Simulation summary

Calculations on triclinic C₁₈H₁₆N₂ (P1̄) with r²SCAN+rVV10 yield a formation energy relative to the convex hull of 180 meV/atom, a cohesive energy per atom of 5.15 eV atom⁻¹ and a density ρ of 1.38 g/cm3. With DFT (r2SCAN), we obtain for 193Ir Mössbauer spectroscopy of hexagonal Ir1 Mg3 Sn3 (P6₃/mmc) an Ir IS vs. Ir metal of 0.03 mm/s. Calculations on tetragonal In1 Nb1 Pd14 (P4/mmm) with DFT (r2SCAN) yield a Fermi-level density of states of 0.86 per eV per atom. With rSCAN, we obtain for ilmenite NiTiO3 (R-3) (at 12 GPa) a maximum site-projected spin moment of 1.589 μB. As measured, NiTiO3 (R-3) at ambient pressure has an ordered moment of 2.3 μB (for Ni, neutron diffraction). With PET-MAD-S 1.6 (machine-learned potential), we obtain for cubic Cd1 K1 Rb1 Te1 (F4̄3m) a longitudinal sound velocity v_l (polycrystalline) of 2.628 km s⁻¹, a transverse acoustic velocity v_T in polycrystalline form of 1.508 km s⁻¹ and an elastic Debye temperature θ_D of 147.7 K. With rVV10, we obtain for monoclinic C₂H₆Cd (P2₁/c) an atomic volume of 10 Å^3/atom. Experiment gives C2H6Cd (P21/c) a volume of 11.16 Å³/atom (150 K, diffraction). With DFT (r2SCAN), we obtain for hexagonal Cu1 Ga1 Zr1 (P6₃/mmc) a per cent change in a-axis length for a unit-cell volume change of 1 per cent of 0.25 and a linear strain along c (%) per 1% increase in volume of 0.49. With MACE-MPA-0 (machine-learned potential), we obtain for monoclinic Al2 As4 Ga4 P1 Sb1 (Cm) (remark: without LO-TO splitting) a highest-frequency Γ mode without LO–TO splitting of 385 cm⁻¹. Calculations on interstitial H in AlTaO4 (I41md) with DD-RSH-CAM yield a (0/1+) thermodynamic transition level above the valence band edge of 4.71 eV, a (0/1+) thermodynamic transition level below the conduction band edge of 0.85 eV, a (1-/0) thermodynamic transition level above the valence band edge of 5.15 eV and a (1-/0) thermodynamic transition level below the conduction band edge of 0.41 eV. With DFT (r2SCAN), we obtain for orthorhombic Ag1 Sc2 (Pnma) a 3d orbital population per Sc atom (occupied states) of 1.9, a centroid of the occupied Sc 3d PDOS (E_F = 0) of -1.14 eV, a 4d orbital population per Ag atom (occupied states) of 9.7 and a centroid of the occupied Ag 4d PDOS (E_F = 0) of -5.42 eV. With LAK, we obtain for Lu substituting for Sr in SrH4N2 (Fddd) (1 in 4) a computed largest gap near E_F of 2.782 eV and a computed energy of the lowest unoccupied state relative to the highest occupied state of 0.000 eV. With r²SCAN+rVV10, we obtain for tetragonal F1 In1 O2 Sn1 (P4mm) a shear modulus G of 26.5 GPa, a Young's modulus of 70.3 GPa, a Poisson's ratio of 0.33, a density ρ of 6.22 g/cm3, a modulus of hydrostatic compression of 60.8 GPa and an elastic anisotropy index Aᵁ of 3.7. Calculations on P2₁/c La₂SiO₅ (101̄)/Pmn2₁ Cu₂CdSiS₄ (010) with r²SCAN+rVV10 with HSE06 band edges yield a valence band offset of the film with respect to the substrate of -1.69 eV and a conduction band offset of the film with respect to the substrate of 2.19 eV. With DFT (r2SCAN), we obtain for monoclinic Ag2 Cu5 Pd2 (C2/m) a Pd 4d PDOS at E_F (states/eV/Pd atom) of 0.23, a Cu 3d PDOS at E_F (states/eV/Cu atom) of 0.097 and an Ag 4d PDOS at E_F (states/eV/Ag atom) of 0.048. With HSE06+D3, we obtain for orthorhombic Ge1 Rb1 Se4 Sm1 (P2₁2₁2₁) (remark: 4f moments left out) a net magnetization of 0.0 μB/atom. With MACE-MPA-0 (machine-learned potential), we obtain for tetragonal Dy1 Ru1 Si3 (I4mm) an elastic modulus C44 of 50.97 GPa, a Poisson's ratio from the Hill-averaged bulk and shear moduli of 0.335, a longitudinal sound velocity v_l (polycrystalline) of 5.039 km s⁻¹, a transverse acoustic velocity v_T in polycrystalline form of 2.511 km s⁻¹ and an elastic Debye temperature θ_D of 324.1 K.